Computed values

compound	symmetry	case	theory	remark	result	expt.
orthorhombic aluminium tungstate	-	-	PBE+U	-	lattice constant a 12.843 Å; lattice constant b 9.184 Å; lattice constant c 9.269 Å	-
dilithium peroxide	P-62m	uniaxial [1-100] strain of +1%	DFT (r2SCAN)	-	lattice constant a 5.340 Å; lattice constant c 3.952 Å; density 2.357 g/cm³; mean distance to the nearest neighbour 1.765 Å; shortest distance from Li to its first shell of neighbours 1.980 Å; longest distance from Li to its first shell of neighbours 2.111 Å	unstrained LiO (hexagonal, P63/mmc): density 2.31 g/cm³ (298 K)
Ag2Mg3Sr	P6/mmm	-	DFT (r2SCAN)	-	lattice constant a 6.045 Å; lattice constant c 4.581 Å	-
In2Au2Sn3	I4/mmm	-	DFT (PBEsol)	-	lattice constant a 3.297 Å; lattice constant c 29.58 Å; density 10.12 g/cm³; mean distance to the nearest neighbour 3.062 Å; shortest distance from In to its first shell of neighbours 2.952 Å; longest distance from In to its first shell of neighbours 3.752 Å	-
rhombohedral bismuth triselenide	R-3m	-	revPBE	it relaxed far from the starting structure	lattice constant a 4.220 Å; lattice constant c 38.822 Å	a = 4.14, c = 28.701 Å (rhombohedral, 300 K, hexagonal setting, powder XRD)
Cs3CdH5	I4/mcm	Ga substituting for Cd, 1 in 4	DFT (r2SCAN)	-	lattice constant a 8.373 Å; lattice constant c 12.72 Å; mean distance from the doped site to its 4 nearest neighbours 1.602 Å; change in volume per atom 0.042 %	-
SbTe	P-3m1	-	rev-vdW-DF2	-	lattice constant a 4.334 Å; lattice constant c 23.91 Å; density 6.388 g/cm³; mean distance to the nearest neighbour 3.044 Å	a = 4.26, c = 23.9 Å (BiSe type)
VTi4Ge3	C2/c	-	DFT (r2SCAN)	-	lattice constant a 11.10 Å; lattice constant b 9.909 Å; lattice constant c 5.004 Å	-
W2MoGeC4	P3m1	+1% biaxial strain in the (11-20) plane	DFT (r2SCAN)	-	lattice constant a 3.190 Å; lattice constant c 11.65 Å; density 9.553 g/cm³; mean distance to the nearest neighbour 1.996 Å; shortest distance from C to its first shell of neighbours 1.945 Å; longest distance from C to its first shell of neighbours 2.105 Å	-
MoNb2Te6	C2/m	-0.5% equibiaxial strain in (100)	r2SCAN+D3(BJ)	-	lattice constant a 17.59 Å; lattice constant b 3.617 Å; lattice constant c 8.038 Å; density 7.304 g/cm³; mean distance to the nearest neighbour 2.721 Å; shortest distance from Nb to its first shell of neighbours 2.648 Å	-
Mg2Y3Sn	P-3m1	-2.4% biaxial strain in the (0001) plane	DFT (r2SCAN)	-	lattice constant a 5.193 Å; lattice constant c 6.591 Å; density 4.683 g/cm³; mean distance to the nearest neighbour 3.160 Å; shortest distance from Y to its first shell of neighbours 3.142 Å; longest distance from Y to its first shell of neighbours 3.741 Å	-
Y3PdAl5	P31m	-	DFT (r2SCAN)	-	lattice constant a 6.992 Å; lattice constant c 4.382 Å	-